Calculated properties

monoclinic Ag3Sc(PO4)2 in C2/m, electrons in the conduction band
functional: HSE06+SOC
Seebeck coefficient at 300 K (doping 1e+18 per cm³): -432 μV/K
Seebeck coefficient at 300 K (doping 1e+19 per cm³): -239 μV/K
Seebeck coefficient at 300 K (doping 1e+20 per cm³): -84 μV/K
Seebeck coefficient at 300 K (doping 1e+21 per cm³): -20 μV/K

orthorhombic zinc sulphate in Cmcm
functional: r2SCAN meta-GGA
electron Frohlich coupling: 2.69
electron polaron binding: 148 meV
electron polaron mass: 0.76 m_e
hole Frohlich coupling: 5.33
hole polaron binding: 307 meV
mean longitudinal polar phonon: 53 meV

trigonal cesium lithium lanthanum iodide (Cs2LiLaI6) in P-3m1
functional: r2SCAN+rVV10
distance to the next valence band: 0.10 eV

tetragonal lanthanum platinum selenide (La5PtSe4) in I4/mmm
functional: PBEsol+SOC
highest phonon energy: 23 meV

orthorhombic sodium amidoborane in Pbca
functional: r2SCAN+rVV10
hole density of states mass: 10 m_e
effective density of valence states at 300 K: 8.3e+20 per cm³
distance to the next valence band: 0.00 eV

monoclinic Cu4Hg2SiGeS8 in Pm
functional: GGA-PBEsol
transverse speed of sound in a polycrystal: 2.330 km/s
elastic Debye temperature: 291.2 K

tetragonal TiV5Au2 intermetallic in P-4m2
functional: r2SCAN meta-GGA
field gradient Vzz (Ti): 1.05 ×10²¹ V/m²
field gradient's asymmetry (Ti): 0.01
quadrupole coupling size (Ti): 6.26 MHz
highest NQR line (Ti): 1.34 MHz

Ba2MgZn4Sn3 in P-4m2
functional: r2SCAN meta-GGA
states at the Fermi level per eV per atom of its element (Ba 5d): 0.48
states at the Fermi level per eV per atom of its element (Zn 3d): 0.008
states at the Fermi level per eV per atom of its element (Sn 5s): 0.023
states at the Fermi level per eV per atom of its element (Sn 5p): 0.35

half-Heusler zirconium nickel tin in F-43m
functional: G₀W₀@r2SCAN, with spin-orbit coupling where it matters, at 300 K
density-of-states mass of the holes by G0W0: 3.41 mₑ

monoclinic thallium iron chloride (TlFe2Cl8) in C2/m
functional: r2SCAN+U+rVV10
calculated band gap: 0.60 eV

tetragonal magnesium phosphide in P42/nmc, at 600 K
functional: r2SCAN meta-GGA
frequency below which heat is carried (50%): 65 cm-1
frequency below which heat is carried (90%): 139 cm-1

Li4Zn(NH2)6 in C2221
functional: r2SCAN meta-GGA
static dielectric constant: 5.0

Na(H2SO4)3(HSO4) in P1
functional: HSE06 hybrid DFT
calculated band gap: 7.96 eV

rhombohedral potassium niobium oxide in R3m, +2.25% shear strain between [11-20] and [1-100]
functional: optPBE-vdW
electron effective mass: 0.72 electron masses

monoclinic cesium zinc bromide (CsZnBr3) in C2/m
functional: r2SCAN meta-GGA
calculated band gap: 4.36 eV

orthorhombic zirconium nickel boride (ZrNi5B2) in Immm, (010) slab, 15.2 Å film
functional: HSE06 hybrid DFT
remark: doubtful: it includes the strain energy of another functional's geometry
surface energy: 2.39 J/m²

V3Ag2 in I4/mmm, (110) surface, 8.5 Å film
functional: BLYP
work function: 3.74 eV

Ag4TeO5 in I4/m
functional: GGA-PBEsol
volume: 13.4 Å³ per atom

orthorhombic CdSnAsP in I212121, at 300 K
functional: r2SCAN+rVV10
cubic forces at classical thermal displacements percent of harmonic: 19
four phonon percent of heat carrying phonons scattering: 20
tunnelling percent of conductivity: 1

V10Ge7 in P-31m, In substituting for Ge (12-fold site), 1 in 14
functional: HSE06 hybrid DFT
remark: doubtful: this method may have relaxed the cell to another structure than the given one
substitution energy: 1.61 eV

monoclinic silver palladium fluoride (Ag2PdF5) in C2/c
functional: r2SCAN meta-GGA
nearest neighbours (Pd–F): 1.96 Å
nearest neighbours (Ag–F): 2.38 Å

Chevrel phase ErMo6S8
functional: r2SCAN meta-GGA
field gradient Vzz (Mo): 3.79 ×10²¹ V/m²
field gradient's asymmetry (Mo): 0.71
quadrupole coupling size (Mo): 2.02 MHz
highest NQR line (Mo): 0.559 MHz

Cr2Ru in Fd-3m
functional: GAM
density of states within about 0.2 eV of the Fermi level: 0.841 states/eV per atom

hexagonal SmCuPb intermetallic in P63mc
functional: r2SCAN meta-GGA
remark: metallic, and in good metals electrons carry most of the heat
electronic thermal conductivity by Wiedemann Franz at 300 K: 21 W/(m K)
bulk over shear modulus: 1.55
longitudinal sound speed: 3.73 km/s
transverse sound speed: 2.20 km/s
mean sound speed: 2.44 km/s
Debye temperature: 254 K
minimum lattice thermal conductivity: 0.55 W/(m K)

tetragonal VAgAl2 intermetallic in P4/mmm
functional: r2SCAN meta-GGA
states at the Fermi level per eV per atom of its element (V 3d): 0.73
states at the Fermi level per eV per atom of its element (Ag 4d): 0.029
states at the Fermi level per eV per atom of its element (Al 3p): 0.12

cubic TaMn2 intermetallic in Fd-3m
functional: r2SCAN meta-GGA
elastic constant (C11): 267 GPa
elastic constant (C12): 72.6 GPa
elastic constant (C44): 105 GPa

monoclinic ZrTi5 intermetallic in C2/c
functional: r2SCAN meta-GGA
volume: 18.2 Å³ per atom

tetragonal NbRh intermetallic in P4/mmm
functional: GGA-PBEsol
density: 10.59 g/cm³
mean distance to the nearest neighbour: 2.770 Å
lattice constant a: 2.833 Å
lattice constant c: 3.827 Å
mean distance from the Nb site to its 12 nearest neighbours: 2.791 Å
measured: a = 2.842, c = 3.809 Å (diffraction)

AgCu2NbSe4 in P-42m, holes
functional: HSE06+SOC
Seebeck coefficient at 300 K (doping 1e+18 per cm³): 503 μV/K
Seebeck coefficient at 300 K (doping 1e+19 per cm³): 312 μV/K
Seebeck coefficient at 300 K (doping 1e+20 per cm³): 153 μV/K
Seebeck coefficient at 300 K (doping 1e+21 per cm³): 50 μV/K

tetragonal AgAlSiO4 in I-4
functional: r2SCAN meta-GGA
energy above hull: 30 meV/atom
cohesive energy: 5.73 eV/atom
density: 3.97 g/cm³

Sc2HfNbN4 in P2/m
functional: r2SCAN meta-GGA
colour CIELAB (L*): 84
colour CIELAB (a*): -3
colour CIELAB (b*): 46
colour CIELAB (C*): 47

orthorhombic CuZn3 intermetallic in Cmcm
functional: r2SCAN meta-GGA
field gradient Vzz (Cu): 0.91 ×10²¹ V/m²
field gradient's asymmetry (Cu): 0.76
quadrupole coupling size (Cu): 4.83 MHz
highest NQR line (Cu): 2.64 MHz